{"formula": "akimotoite (MgSiO3)", "sg": "R-3", "case": "at 600 K", "xc": "r²SCAN", "lattice thermal conductivity along the a axis [W/(m·K)]": 13, "b-direction phonon thermal conductivity kph [W/(m·K)]": 13, "lattice part of the thermal conductivity along c [W/(m·K)]": 8.9}
{"formula": "Ti3Pt4Sb4", "sg": "I-42m", "case": "at T = 300 K", "xc": "r²SCAN", "lattice thermal conductivity along the a axis [W/(m·K)]": 13, "b-direction phonon thermal conductivity kph [W/(m·K)]": 13, "lattice part of the thermal conductivity along c [W/(m·K)]": 12}
{"formula": "MnPSe4", "sg": "C2/m", "case": "at 600 K", "xc": "r²SCAN+rVV10", "remark": "metallic, and in good metals electrons carry most of the heat; the lattice part leaves out scattering by electrons, so may be too high", "lattice thermal conductivity along the a axis [W/(m·K)]": 0.88, "b-direction phonon thermal conductivity kph [W/(m·K)]": 5.7, "lattice part of the thermal conductivity along c [W/(m·K)]": 7.1}
{"formula": "ordered Sr0.5Ca0.5O", "sg": "P4/mmm", "case": "at T = 300 K", "xc": "r²SCAN", "lattice thermal conductivity along the a axis [W/(m·K)]": 7.1, "b-direction phonon thermal conductivity kph [W/(m·K)]": 7.1, "lattice part of the thermal conductivity along c [W/(m·K)]": 6.3}
{"formula": "La4Ti3O12", "sg": "R-3", "case": "at T = 600 K", "xc": "r²SCAN", "lattice thermal conductivity along the a axis [W/(m·K)]": 1.9, "b-direction phonon thermal conductivity kph [W/(m·K)]": 1.9, "lattice part of the thermal conductivity along c [W/(m·K)]": 1.8}
{"formula": "VO2", "sg": "C2/c", "case": "at 300 K", "experiment": "VO2 (P21/c): thermal conductivity 3.5 W/(m K) (polycrystal, 99% dense, 295 K, laser flash)", "xc": "r²SCAN+U", "lattice thermal conductivity along the a axis [W/(m·K)]": 17, "b-direction phonon thermal conductivity kph [W/(m·K)]": 12, "lattice part of the thermal conductivity along c [W/(m·K)]": 15}
{"formula": "dysprosium oxysulfate", "sg": "C2/c", "case": "at T = 600 K", "xc": "r²SCAN", "κL [W/(m·K)]": 2.3, "isotopically pure lattice thermal conductivity [W/(m·K)]": 2.3, "lattice thermal conductivity of a polycrystal with 100 nm grains [W/(m·K)]": 2.1, "phonon thermal diffusivity [mm²/s]": 0.73, "constant-volume heat capacity [MJ/(m³ K)]": 3.14, "heat-capacity-weighted anharmonic linewidth (% of frequency)": 3.8}
{"formula": "YNi2SbO6", "sg": "R3", "case": "at T = 600 K", "xc": "r²SCAN+U", "κL [W/(m·K)]": 4.3, "isotopically pure lattice thermal conductivity [W/(m·K)]": 4.3, "lattice thermal conductivity of a polycrystal with 100 nm grains [W/(m·K)]": 3.1, "phonon thermal diffusivity [mm²/s]": 1.3, "constant-volume heat capacity [MJ/(m³ K)]": 3.34, "heat-capacity-weighted anharmonic linewidth (% of frequency)": 3.7}
{"formula": "MnAlIrO6", "sg": "P-31c", "case": "at 300 K", "xc": "r²SCAN+U", "remark": "metallic, and in good metals electrons carry most of the heat; the lattice part leaves out scattering by electrons, so may be too high", "κL [W/(m·K)]": 9.7, "isotopically pure lattice thermal conductivity [W/(m·K)]": 9.7, "lattice thermal conductivity of a polycrystal with 100 nm grains [W/(m·K)]": 6.7, "phonon thermal diffusivity [mm²/s]": 3.1, "constant-volume heat capacity [MJ/(m³ K)]": 3.10, "heat-capacity-weighted anharmonic linewidth (% of frequency)": 1.2}
{"formula": "Zn3In2Te6", "sg": "R3", "case": "at T = 300 K", "xc": "r²SCAN+rVV10", "lattice thermal conductivity along the a axis [W/(m·K)]": 3.4, "b-direction phonon thermal conductivity kph [W/(m·K)]": 3.4, "lattice part of the thermal conductivity along c [W/(m·K)]": 3.2}
{"formula": "LaAuOSe", "sg": "Cmme", "case": "at T = 300 K", "xc": "r²SCAN", "lattice thermal conductivity along the a axis [W/(m·K)]": 3.2, "b-direction phonon thermal conductivity kph [W/(m·K)]": 4.1, "lattice part of the thermal conductivity along c [W/(m·K)]": 1.1}
{"formula": "cubic perovskite RbPdF3", "case": "at T = 300 K", "xc": "r²SCAN", "κL [W/(m·K)]": 2.0, "isotopically pure lattice thermal conductivity [W/(m·K)]": 2.0, "lattice thermal conductivity of a polycrystal with 100 nm grains [W/(m·K)]": 1.8, "phonon thermal diffusivity [mm²/s]": 0.82, "constant-volume heat capacity [MJ/(m³ K)]": 2.38, "heat-capacity-weighted anharmonic linewidth (% of frequency)": 6.6}
{"formula": "CaZnPF", "sg": "P4/nmm", "case": "at T = 600 K", "xc": "r²SCAN", "κL [W/(m·K)]": 2.4, "isotopically pure lattice thermal conductivity [W/(m·K)]": 2.4, "lattice thermal conductivity of a polycrystal with 100 nm grains [W/(m·K)]": 2.0, "phonon thermal diffusivity [mm²/s]": 0.98, "constant-volume heat capacity [MJ/(m³ K)]": 2.47, "heat-capacity-weighted anharmonic linewidth (% of frequency)": 5.1}
{"formula": "orthorhombic praseodymium chromite", "case": "at T = 600 K", "xc": "r²SCAN+U", "κL [W/(m·K)]": 3.9, "isotopically pure lattice thermal conductivity [W/(m·K)]": 3.9, "lattice thermal conductivity of a polycrystal with 100 nm grains [W/(m·K)]": 2.8, "phonon thermal diffusivity [mm²/s]": 1.2, "constant-volume heat capacity [MJ/(m³ K)]": 3.30, "heat-capacity-weighted anharmonic linewidth (% of frequency)": 3.8}
{"formula": "molybdenum(III) oxide", "sg": "R-3c", "case": "at T = 300 K", "xc": "r²SCAN+U", "lattice thermal conductivity along the a axis [W/(m·K)]": 24, "b-direction phonon thermal conductivity kph [W/(m·K)]": 24, "lattice part of the thermal conductivity along c [W/(m·K)]": 39}
{"formula": "Li2CoW2O8", "sg": "P-1", "case": "at T = 300 K", "xc": "r²SCAN+U", "κL [W/(m·K)]": 5.0, "isotopically pure lattice thermal conductivity [W/(m·K)]": 5.1, "lattice thermal conductivity of a polycrystal with 100 nm grains [W/(m·K)]": 3.7, "phonon thermal diffusivity [mm²/s]": 1.7, "constant-volume heat capacity [MJ/(m³ K)]": 2.92, "heat-capacity-weighted anharmonic linewidth (% of frequency)": 2.1}
{"formula": "K6MnTe4", "sg": "P63mc", "case": "at 300 K", "xc": "r²SCAN+rVV10", "lattice thermal conductivity along the a axis [W/(m·K)]": 0.67, "b-direction phonon thermal conductivity kph [W/(m·K)]": 0.67, "lattice part of the thermal conductivity along c [W/(m·K)]": 0.68}
{"formula": "Mg3CoCl8", "sg": "R-3m", "case": "at T = 600 K", "xc": "r²SCAN+U+rVV10", "lattice thermal conductivity along the a axis [W/(m·K)]": 3.3, "b-direction phonon thermal conductivity kph [W/(m·K)]": 3.3, "lattice part of the thermal conductivity along c [W/(m·K)]": 0.67}
{"formula": "Sr4Mn3O8Cl2", "sg": "I4/mmm", "case": "at T = 300 K", "xc": "r²SCAN+U+rVV10", "lattice thermal conductivity along the a axis [W/(m·K)]": 7.0, "b-direction phonon thermal conductivity kph [W/(m·K)]": 7.0, "lattice part of the thermal conductivity along c [W/(m·K)]": 1.6}
{"formula": "Dy2OS2", "sg": "Pnma", "case": "at T = 600 K", "xc": "r²SCAN", "lattice thermal conductivity along the a axis [W/(m·K)]": 1.2, "b-direction phonon thermal conductivity kph [W/(m·K)]": 3.5, "lattice part of the thermal conductivity along c [W/(m·K)]": 1.9}
{"formula": "CuZn(OH)3Cl", "sg": "P21/m", "case": "at 300 K", "xc": "r²SCAN+rVV10", "κL [W/(m·K)]": 4.1, "isotopically pure lattice thermal conductivity [W/(m·K)]": 4.1, "lattice thermal conductivity of a polycrystal with 100 nm grains [W/(m·K)]": 2.9, "phonon thermal diffusivity [mm²/s]": 1.7, "constant-volume heat capacity [MJ/(m³ K)]": 2.45}
{"formula": "nordenskiöldine (CaSn(BO3)2)", "case": "at T = 600 K", "xc": "r²SCAN", "lattice thermal conductivity along the a axis [W/(m·K)]": 6.3, "b-direction phonon thermal conductivity kph [W/(m·K)]": 6.3, "lattice part of the thermal conductivity along c [W/(m·K)]": 3.7}
{"formula": "melilite-type Gd2Be2GeO7", "case": "at T = 600 K", "xc": "r²SCAN", "κL [W/(m·K)]": 3.2, "isotopically pure lattice thermal conductivity [W/(m·K)]": 3.2, "lattice thermal conductivity of a polycrystal with 100 nm grains [W/(m·K)]": 2.4, "phonon thermal diffusivity [mm²/s]": 0.97, "constant-volume heat capacity [MJ/(m³ K)]": 3.30, "heat-capacity-weighted anharmonic linewidth (% of frequency)": 4.1}
{"formula": "ZnS", "sg": "P3m1", "case": "at 300 K", "experiment": "ZnS (F-43m): thermal conductivity 27 W/(m K) (300 K)", "xc": "r²SCAN", "κL [W/(m·K)]": 30, "isotopically pure lattice thermal conductivity [W/(m·K)]": 33, "lattice thermal conductivity of a polycrystal with 100 nm grains [W/(m·K)]": 9.1, "phonon thermal diffusivity [mm²/s]": 16, "constant-volume heat capacity [MJ/(m³ K)]": 1.91, "heat-capacity-weighted anharmonic linewidth (% of frequency)": 1.8}
{"formula": "monoclinic GaAlO3", "sg": "C2/m", "case": "at T = 300 K", "xc": "r²SCAN", "κL [W/(m·K)]": 26, "isotopically pure lattice thermal conductivity [W/(m·K)]": 27, "lattice thermal conductivity of a polycrystal with 100 nm grains [W/(m·K)]": 14, "phonon thermal diffusivity [mm²/s]": 9.2, "constant-volume heat capacity [MJ/(m³ K)]": 2.88, "heat-capacity-weighted anharmonic linewidth (% of frequency)": 0.91}
{"formula": "Ba3Al10TiO20", "sg": "C2/m", "case": "at 600 K", "xc": "r²SCAN", "lattice thermal conductivity along the a axis [W/(m·K)]": 2.7, "b-direction phonon thermal conductivity kph [W/(m·K)]": 2.2, "lattice part of the thermal conductivity along c [W/(m·K)]": 3.0}
{"formula": "Li2Si2O5", "sg": "Ccc2", "case": "at 600 K", "xc": "r²SCAN", "lattice thermal conductivity along the a axis [W/(m·K)]": 4.2, "b-direction phonon thermal conductivity kph [W/(m·K)]": 3.4, "lattice part of the thermal conductivity along c [W/(m·K)]": 5.2}
{"formula": "ZnNbO3F", "sg": "C2/m", "case": "at T = 300 K", "xc": "r²SCAN", "lattice thermal conductivity along the a axis [W/(m·K)]": 3.3, "b-direction phonon thermal conductivity kph [W/(m·K)]": 6.4, "lattice part of the thermal conductivity along c [W/(m·K)]": 5.4}
{"formula": "suolunite (Ca2Si2O5(OH)2·H2O)", "case": "at T = 300 K", "xc": "r²SCAN", "lattice thermal conductivity along the a axis [W/(m·K)]": 1.6, "b-direction phonon thermal conductivity kph [W/(m·K)]": 1.6, "lattice part of the thermal conductivity along c [W/(m·K)]": 1.6}
{"formula": "SrCaFe2As2F2", "sg": "P4mm", "case": "at T = 300 K", "xc": "r²SCAN", "κL [W/(m·K)]": 5.6, "isotopically pure lattice thermal conductivity [W/(m·K)]": 5.6, "lattice thermal conductivity of a polycrystal with 100 nm grains [W/(m·K)]": 4.0, "phonon thermal diffusivity [mm²/s]": 2.5, "constant-volume heat capacity [MJ/(m³ K)]": 2.20, "heat-capacity-weighted anharmonic linewidth (% of frequency)": 1.2}
{"formula": "Ba2Zn2Ga2Cr7Sn2O22", "sg": "P-3m1", "case": "at T = 300 K", "xc": "r²SCAN+U", "remark": "metallic, and in good metals electrons carry most of the heat; the lattice part leaves out scattering by electrons, so may be too high", "lattice thermal conductivity along the a axis [W/(m·K)]": 7.2, "b-direction phonon thermal conductivity kph [W/(m·K)]": 7.2, "lattice part of the thermal conductivity along c [W/(m·K)]": 3.1}
{"formula": "Rb4SiTe4", "sg": "P42/nmc", "case": "at T = 300 K", "xc": "r²SCAN+rVV10", "lattice thermal conductivity along the a axis [W/(m·K)]": 0.60, "b-direction phonon thermal conductivity kph [W/(m·K)]": 0.60, "lattice part of the thermal conductivity along c [W/(m·K)]": 0.58}